DFT results

Experimentally, LiBr (Fm-3m) has a band gap of 7.6 eV (NaCl structure). r²SCAN0 gives rock salt lithium bromide (Fm-3m) (on the r2SCAN structure) a calculated least direct gap of 7.43 eV.
As measured, NbCuO3 (C2/m) has a smallest direct gap of 2.09 eV (powder, diffuse reflectance). DFT (r2SCAN) gives triclinic NbCuO3 (P-1) a calculated least direct gap of 1.52 eV.
hybrid DFT (HSE06) gives Ba2AgTeO6 (I4/m) a calculated least direct gap of 1.61 eV.
hybrid DFT (HSE06) predicts that Ca(XeF2)4(AsF6)2 (P21) has a calculated least direct gap of 4.81 eV, a calculated band gap with spin-orbit coupling of 4.57 eV and a calculated least direct gap with spin-orbit coupling of 4.61 eV.
DFT (r2SCAN) gives Sr6Nb2O11 (P1) a calculated least direct gap of 4.09 eV.
r²SCAN+rVV10 predicts that orthorhombic PaAuKTe3 (Cmcm) has a calculated least direct gap of 0.76 eV and a calculated band gap with spin-orbit coupling of 0.60 eV.
hybrid DFT (HSE06) gives Rb4Ni3F10 (I4/mmm) a calculated least direct gap of 6.15 eV.
hybrid DFT (HSE06) gives monoclinic C3HClS3 (P21/c) a calculated least direct gap of 3.02 eV and a calculated band gap with spin-orbit coupling of 3.02 eV.